Calculated properties

Within hybrid DFT (HSE06), Fe3O2F4 in C2 is found to have a highest Fe on-site moment magnitude within atom-centered spheres of 3.99 Bohr magnetons and a highest O on-site moment magnitude within atom-centered spheres of 0.23 Bohr magnetons.
Within hybrid DFT (HSE06), FeI$_{2}$F$_{2}$ in Cmmm is found to have a highest Fe on-site moment magnitude within atom-centered spheres of 3.69 Bohr magnetons, a highest I on-site moment magnitude within atom-centered spheres of 0.18 Bohr magnetons and a highest F on-site moment magnitude within atom-centered spheres of 0.14 Bohr magnetons.
Within hybrid DFT (HSE06), perovskite erbium chromite (remark: 4f moments left out) is found to have a highest Cr on-site moment magnitude within atom-centered spheres of 2.41 Bohr magnetons. Experiment gives it an ordered moment of 2.9 μB (for Cr, 4.2 K).
Within hybrid DFT (HSE06), CuCr2O5 in C2/c is found to have a highest Cr on-site moment magnitude within atom-centered spheres of 1.75 Bohr magnetons, a highest Cu on-site moment magnitude within atom-centered spheres of 0.68 Bohr magnetons and a highest O on-site moment magnitude within atom-centered spheres of 0.27 Bohr magnetons.
Within hybrid DFT (HSE06), CeDyHo2N4 in P2/m (remark: 4f moments left out) is found to have a highest Ce on-site moment magnitude within atom-centered spheres of 0.72 Bohr magnetons.
Within hybrid DFT (HSE06), LiCrSi$_{2}$O$_{6}$ pyroxene in P2$_{1}$/c is found to have a highest Cr on-site moment magnitude within atom-centered spheres of 2.41 Bohr magnetons. Experiment gives it an ordered moment of 2.06 μB (for Cr, by neutron diffraction).
Within hybrid DFT (HSE06), CaHf$_{2}$TiN$_{4}$ in Imma is found to have a highest Ti on-site moment magnitude within atom-centered spheres of 0.61 Bohr magnetons.
Within hybrid DFT (HSE06), Ag$_{6}$PbF$_{12}$ in R$\bar{3}$ is found to have a highest Ag on-site moment magnitude within atom-centered spheres of 0.23 Bohr magnetons.
Within hybrid DFT (HSE06), ordered Rb$_{1.5}$K$_{0.5}$RuO$_{4}$ in P$\bar{3}$m1 is found to have a highest Ru on-site moment magnitude within atom-centered spheres of 0.82 Bohr magnetons and a highest O on-site moment magnitude within atom-centered spheres of 0.17 Bohr magnetons.
Ba3CaU2O9 in P-3m1 was studied in hybrid DFT (HSE06), where its highest U on-site moment magnitude within atom-centered spheres equals 0.86 Bohr magnetons.
Within hybrid DFT (HSE06), Li$_{3}$Mn$_{2}$(HP$_{2}$O$_{7}$)(P$_{2}$O$_{7}$) in P1 is found to have a highest Mn on-site moment magnitude within atom-centered spheres of 4.22 Bohr magnetons.
Within hybrid DFT (HSE06), KMn(HCO$_{2}$)$_{3}$ in C2/c is found to have a highest Mn on-site moment magnitude within atom-centered spheres of 4.30 Bohr magnetons.
Within hybrid DFT (HSE06), Rb$_{3}$Cu$_{2}$InF$_{9}$ in C2/m is found to have a highest Cu on-site moment magnitude within atom-centered spheres of 0.43 Bohr magnetons.
CeMn2Ge4O12 in P4/nbm, no. 125 was studied in hybrid DFT (HSE06), where its highest Mn on-site moment magnitude within atom-centered spheres equals 4.23 Bohr magnetons.
Cs$_{5}$OsO$_{6}$ in C2/m was studied in hybrid DFT (HSE06), where its highest Os on-site moment magnitude within atom-centered spheres equals 0.44 Bohr magnetons.
Fr$_{2}$NbF$_{6}$ in C2/m was studied in hybrid DFT (HSE06), where its highest Nb on-site moment magnitude within atom-centered spheres equals 0.48 Bohr magnetons.